DFT results

Task: estimate the PBEsol+DMFT result for rhombohedral La2Co2Ga [R-3m].
Answer: electronic heat capacity coefficient γ 21.205 mJ/(mol K²)

Task: estimate the PBEsol+DMFT result for cubic perovskite SrNbO3 [Pm-3m] (+0.8% biaxial strain in the (111) plane).
Answer: electronic heat capacity coefficient γ 4.260 mJ/(mol K²)

Task: estimate the PBEsol+DMFT result for hexagonal NbGe2 (niobium digermanide) [P6422].
Answer: electronic heat capacity coefficient γ 4.029 mJ/(mol K²)
Experiment gives it a Sommerfeld coefficient of 7.35 mJ/(mol K²) (by heat capacity, on a single crystal).

Task: estimate the PBEsol+DMFT result for orthorhombic Co5CuTi6 [Cmmm].
Answer: electronic heat capacity coefficient γ 50.26 mJ/(mol K²)

Q: What does PBEsol+DMFT give for ScNb2O6 [P21] (+1% uniaxial strain along [100])?
A: The electronic heat capacity coefficient γ is 11.709 mJ/(mol K²).

Task: estimate the PBEsol+DMFT result for orthorhombic ordered Ta0.25Nb0.75Au2 [Immm].
Answer: electronic heat capacity coefficient γ 2.481 mJ/(mol K²)

Q: What does PBEsol+DMFT give for L12 Ni3Sn?
A: The electronic heat capacity coefficient γ is 9.108 mJ/(mol K²).
In the lab, Ni3Sn (P63/mmc) shows a Sommerfeld coefficient of 9 mJ/(mol K²) (from the heat capacity, on a polycrystal).

Task: estimate the PBEsol+DMFT result for trigonal Al3VC2P2 [P-3m1].
Answer: electronic heat capacity coefficient γ 8.912 mJ/(mol K²)

Q: What does PBEsol+DMFT give for hexagonal TiSe (titanium(II) selenide) [P63/mmc]?
A: The electronic heat capacity coefficient γ is 3.728 mJ/(mol K²).

Task: estimate the PBEsol+DMFT result for a (110) film of Cs2Rh2NiS4 (about 8 Å thick (on the ordered crystal's own axes), with O for the outermost S).
Answer: electronic heat capacity coefficient γ 24.795 mJ/(mol K²)

Task: estimate the PBEsol+DMFT result for orthorhombic TiPt4Al [Cmmm].
Answer: electronic heat capacity coefficient γ 6.360 mJ/(mol K²)

Task: estimate the PBEsol+DMFT result for tetragonal CoNiCu [P4mm].
Answer: electronic heat capacity coefficient γ 58.47 mJ/(mol K²)